First-principles data

FeCo3Pt4 (Pmma) by r²SCAN with spin–orbit coupling → magnetic anisotropy constant 4.17 MJ/m³, magnetic anisotropy energy 0.70 meV per magnetic atom, magnetic anisotropy field 8.9 T, magnetic hardness parameter 1.94, bound on the energy product 277 kJ/m³, spin magnetisation 1.18 T
ScHfAg6 (Pmm2) by r2SCAN → calculated band gap with spin-orbit coupling 0.00 eV
Im-3m W(100) on Fm-3m NdSb(100) by r²SCAN+rVV10 → work of separation 3.59 J/m², shortest distance across 2.90 Å, contact potential 0.466 eV
BiTaO4(110)/BAs(110) junction by r²SCAN+rVV10 → work of separation 1.92 J/m², shortest distance across 1.41 Å, interface dipole -1.09 eV
Y2Ir4CoSi3 (P-4m2), Ag_Ir defect (site 1 of 3), 1-in-16 replacement by PBEsol → density of states within about 0.4 eV of the Fermi level 0.620 states/eV per atom, spin polarisation near the Fermi level -5.87 %, net spin moment of the cell 4.245 μB, largest spin moment on one atom 1.130 μB
Ta3SeBr7 (P3m1) by r²SCAN with spin–orbit coupling → r2SCAN gap with the coupling 0.95 eV
KGdCuO3 (C2/m) by r²SCAN+U with independent particles and r²SCAN+U's gap → spread of the onset of absorption between polarisations 1.00 eV, electronic permittivity by independent particles 4.97, absorption coefficient at 589 nm 27.55 per μm, limiting solar efficiency of a film 50 nm thick 16.9 %
ScAlGe (P21/m) by r²SCAN+SOC → volume 17.9 Å³ per atom
Na2CdSnO4 (P2/m) by r²SCAN shifted to the HSE06 gap → onset of direct absorption at 1 per μm 3.75 eV, calculated onset above band gap 0.94 eV, onset of direct absorption at 10 per μm 4.41 eV, direct absorption at 589 nm 0.00 per μm, efficiency of an ideal solar cell 0.5 μm thick by direct absorption 1.3 %
Ag2ZrF6 (P42/mnm) by r2SCAN → field gradient Vzz (Ag) -3.09 ×10²¹ V/m², field gradient's asymmetry (Ag) 0.89, field gradient Vzz (Zr) 3.22 ×10²¹ V/m², field gradient's asymmetry (Zr) 0.37, quadrupole coupling size (Zr) 13.7 MHz, highest NQR line (Zr) 4.00 MHz
V5W11 (P4/mmm) by r2SCAN → bulk modulus 284 GPa
ZrTi2ZnN (P4/mmm) by r2SCAN → magnetisation 0.16 T, spin polarisation at Fermi level -1 %
HfSiO4 (I41/amd), electrons by PBEsol on HSE06 bands → drift mobility at 300 K 6.5 cm²/(V s), weighted mobility at 300 K 180 cm²/(V s), diffusion coefficient at 300 K 0.17 cm²/s, momentum relaxation time at 300 K 7.8 fs, acoustic branches share of resistance to nearest 5 percent 5, conductivity mass at 300 K 2.1 m_e
huntite-type YGa3(BO3)4(01-12), terminated by O over GaBO (out of YGaB2O2), O and O, from the bulk band edges by r2SCAN → surface ionization energy 7.70 eV
YCuMg3S5 (C2/m) by a hybrid's calculation of manganese's light (HSE06 ΔSCF on r²SCAN+U's structure, scaled to measurement) → energy of Mn²⁺'s emission 1.88 eV
MnNF (Pmn21), pressurized to 4 GPa by r2SCAN → longest distance from N to its first shell of neighbours 1.824 Å, change in volume -2.463 %
interface of InAsP (25% P) with AlGaSb (75% Al), pseudomorphic on GaSb(001) by HSE06 with spin–orbit coupling → electron barrier from the first layer into the second 1.265 eV, hole barrier from the first layer into the second -0.350 eV, calculated first layer's gap 0.435 eV, calculated second layer's gap 1.350 eV
NaHg2O2I (P6222) by r2SCAN (remark: signs depend on the cell's orientation) → electrons' part of the Pockels coefficient (r41) 0.00 pm/V
TiTaIrNi5 (Pmm2), -0.5% biaxial strain in the (010) plane by HSE06 → volume 12.1 Å³ per atom
Ba4ScO4 (I4/m) by PBEsol → shear modulus 27 GPa, Young's modulus 68 GPa
BaYCuTe2Se (Cmcm), N_Se defect, in the growth regime where the defect forms most readily by r²SCAN+rVV10 with HSE06 band edges → formation energy with Fermi level at valence band top (charge 0) 3.10 eV, formation energy with Fermi level at valence band top (charge -1) 3.13 eV
Cr2MoVN4 (P3m1), biaxially strained by +1.6% in the (0001) plane by r2SCAN → strain normal to the (0001) plane -0.724 %
NiSiO4 (C2/m) by r²SCAN+U → density 3.39 g/cm³, energy above competing phases 14 meV/atom
WIr2Ga, (110)-oriented film, thickness ≈ 10 Å, In substituted for the outermost Ga by r2SCAN → work function 4.58 eV
Ba3Co(CN)3 (P63/m) by r2SCAN (remark: without LO-TO splitting) → top optical phonon 1755 cm⁻¹ [observed: highest zone-centre phonon 1696 cm⁻¹ (Raman)]
Rb2Pu3TiO12 (R-3) by r²SCAN+U → sizes of spin moments (with spin-orbit coupling, Pu) 1.81 μB, net spin moment (with spin-orbit coupling) 5.74 μB per formula unit
monoclinic BaBiO3 (C2/m) by HSE06 → lattice constant a 10.61 Å, lattice constant b 6.138 Å, lattice constant c 6.185 Å, density 7.968 g/cm³, mean distance to the nearest neighbour 2.246 Å, β of the conventional cell 125.3 ° [observed: a = 6.182, b = 6.136, c = 8.663 Å (monoclinic distorted perovskite, ceramic, 300 K, X-ray powder diffraction, on the paper's own axes); BaBiO3 (orthorhombic): density 7.88 g/cm³]
Pt3Bi4 (C2/m) by r²SCAN+rVV10 → shear modulus 29.4 GPa, Young's modulus 79.4 GPa, Poisson ratio 0.35, density 13.7 g/cm³, hydrostatic bulk modulus 88.6 GPa, universal anisotropy index 0.53
Sc2S3 (Fddd), La substituting for Sc (site 2 of 2), 12.5% La by HISS → calculated widest gap near the Fermi level 2.623 eV, calculated gap between filled and empty levels 2.623 eV [observed: undoped Sc2S3 (Fddd): band gap 2.53 eV (powder, diffuse reflection spectroscopy)]
ZnSe, conduction-band electrons by PBEsol on HSE06 bands → density of states mass of all valleys at 300 K 0.14 m_e, effective density of states at 300 K 0.12 ×10¹⁹ per cm³, modelled Seebeck coefficient at 1e18 per cm3 at 300 K -210 μV/K, modelled highest power factor at 300 K 5.3 μW/(cm K²), electronic permittivity 6.20, static permittivity 9.3
MgHfPt2 (P4/mmm) by r2SCAN → width of hyperbolic range 0.00 eV, mean interband ε2 from 800 to 2500 nm 22
C11b MoGe2, neutral Vac_Mo defect, molybdenum chemical potential at its upper limit by r2SCAN → unrelaxed formation energy 2.36 eV, change of net moment 0.0 μB